First-principles data

ZnGaAl5 (P4/mmm); r²SCAN; elastic shear modulus: 19.6 GPa; elastic modulus: 54.2 GPa; ν: 0.38; calculated density: 3.76 g/cm3; bulk modulus: 77.0 GPa; universal anisotropic index: 2.7
SrO2 (P1); r²SCAN; elastic shear modulus: 33 GPa; elastic modulus: 85 GPa
Y₂RhSi₂ (C2/m); r²SCAN; elastic shear modulus: 72 GPa; elastic modulus: 177 GPa
Ba₄MgTiNb₂O₁₂ (R-3m); r²SCAN; elastic shear modulus: 94 GPa; elastic modulus: 234 GPa
HfTiMnNiSi₂ (P2₁/m); r²SCAN+rVV10; elastic shear modulus: 107 GPa; elastic modulus: 263 GPa
HoRu3B2 (P6/mmm); r²SCAN; elastic shear modulus: 112 GPa; elastic modulus: 291 GPa; ν: 0.30; calculated density: 10.4 g/cm3; bulk modulus: 240 GPa; universal anisotropic index: 0.14
Mg₃HgPo₄ (I-42m); r²SCAN+rVV10; elastic shear modulus: 11 GPa; elastic modulus: 29 GPa
SrLaAg₂ (Fm-3m); r²SCAN; elastic shear modulus: 19.3 GPa; elastic modulus: 50.6 GPa; ν: 0.31; calculated density: 6.50 g/cm3; bulk modulus: 44.7 GPa; universal anisotropic index: 0.10
YCo₂Ge₂ (I4/mmm); r²SCAN; elastic shear modulus: 74 GPa; elastic modulus: 185 GPa
Sc₃RhGaAl₂Sn₂ (Amm2); r²SCAN; elastic shear modulus: 60.5 GPa; elastic modulus: 149 GPa; ν: 0.23; calculated density: 5.70 g/cm3; bulk modulus: 92.8 GPa; universal anisotropic index: 0.20
tetragonal GeO₂; r²SCAN+rVV10; elastic shear modulus: 150 GPa; elastic modulus: 376 GPa [lab value: shear modulus = 150 GPa (tetragonal), Young's modulus = 378 GPa (tetragonal, isotropic average)]
Y4CTe2S (P2/m); r²SCAN; elastic shear modulus: 55.0 GPa; elastic modulus: 135 GPa; ν: 0.23; calculated density: 5.71 g/cm3; bulk modulus: 81.7 GPa; universal anisotropic index: 0.32
Ca₃Pd₂C₁₂ (P6/mmm); r²SCAN; elastic shear modulus: 79 GPa; elastic modulus: 198 GPa
TiW3 (Fm-3m); r²SCAN; elastic shear modulus: 89 GPa; elastic modulus: 241 GPa
Ca₂Lu₃Zn₂N₅ (I4/mmm); r²SCAN; elastic shear modulus: 76 GPa; elastic modulus: 186 GPa
Si (P21/m); r²SCAN; elastic shear modulus: 62.8 GPa; elastic modulus: 153 GPa; ν: 0.22; calculated density: 2.25 g/cm3; bulk modulus: 92.0 GPa; universal anisotropic index: 0.22 [lab value: Si (Fd-3m): shear modulus = 66.7 GPa (298 K, Voigt-Reuss-Hill average), Young's modulus = 160 GPa (roughly), Poisson's ratio = 0.27 (298 K), bulk modulus = 98 GPa (isothermal); Si (diamond, Fd-3m): density = 2.3296 g/cm³ (298 K, X-ray density)]
La2RhIr3Ga4 (P-4m2); r²SCAN; elastic shear modulus: 38.5 GPa; elastic modulus: 106 GPa; ν: 0.37; calculated density: 10.9 g/cm3; bulk modulus: 140 GPa; universal anisotropic index: 0.07
AgZn₂BO₄ (I-42m); r²SCAN; elastic shear modulus: 49 GPa; elastic modulus: 133 GPa
VOF (P2₁2₁2₁); r²SCAN+U; elastic shear modulus: 89 GPa; elastic modulus: 229 GPa
LaAg₂In (Fm-3m); r²SCAN; elastic shear modulus: 20.1 GPa; elastic modulus: 55.1 GPa; ν: 0.37; calculated density: 8.35 g/cm3; bulk modulus: 72.2 GPa; universal anisotropic index: 0.04
MgS (R3m); r²SCAN; elastic shear modulus: 21.1 GPa; elastic modulus: 56.5 GPa; ν: 0.34; calculated density: 2.06 g/cm3; bulk modulus: 59.8 GPa; universal anisotropic index: 0.15 [lab value: MgS (Fm-3m): bulk modulus = 78.9 GPa (powder, high-pressure equation of state); MgS (cubic, Fm-3m): density = 2.68 g/cm³ (298 K)]
C₇H₆CuMo₂N₄O₇ (P-1); r²SCAN+rVV10; elastic shear modulus: 20.2 GPa; elastic modulus: 51.0 GPa; ν: 0.26; calculated density: 3.13 g/cm3; bulk modulus: 33.9 GPa; universal anisotropic index: 2.4
BaCaMgSbAs (Cmc2₁); r²SCAN+rVV10; elastic shear modulus: 28.0 GPa; elastic modulus: 68.8 GPa; ν: 0.23; calculated density: 4.34 g/cm3; bulk modulus: 41.7 GPa; universal anisotropic index: 0.19
HgGaSi₅As₃ (P1); r²SCAN+rVV10; elastic shear modulus: 50 GPa; elastic modulus: 123 GPa
LiNiH3 (Pm-3m); r²SCAN; elastic shear modulus: 64.7 GPa; elastic modulus: 159 GPa; ν: 0.23; calculated density: 3.43 g/cm3; bulk modulus: 97.6 GPa; universal anisotropic index: 0.31
Hg₂GeS₂ (P-4m2); r²SCAN+rVV10; elastic shear modulus: 12 GPa; elastic modulus: 31 GPa
CsPt₃In₂Ga₂ (P4mm); r²SCAN+rVV10; elastic shear modulus: 16 GPa; elastic modulus: 39 GPa
Al₄SnS₇ (Pc); r²SCAN; elastic shear modulus: 20.2 GPa; elastic modulus: 50.8 GPa; ν: 0.26; calculated density: 2.68 g/cm3; bulk modulus: 34.3 GPa; universal anisotropic index: 0.66
MgIn4S7 (P-3m1); r²SCAN+rVV10; elastic shear modulus: 8.9 GPa; elastic modulus: 25.1 GPa; ν: 0.40; calculated density: 4.52 g/cm3; bulk modulus: 35.5 GPa; universal anisotropic index: 26
CaMn₂F₆ (P4₂/mnm); r²SCAN+U; elastic shear modulus: 27.5 GPa; elastic modulus: 74.5 GPa; ν: 0.36; calculated density: 3.47 g/cm3; bulk modulus: 84.9 GPa; universal anisotropic index: 2.9
Sr₂VO(PO₄)₂ (Cc); r²SCAN+U; elastic shear modulus: 56.6 GPa; elastic modulus: 144 GPa; ν: 0.27; calculated density: 4.25 g/cm3; bulk modulus: 104 GPa; universal anisotropic index: 0.64
YFe₅P₃ (Pnma); r²SCAN; elastic shear modulus: 73 GPa; elastic modulus: 184 GPa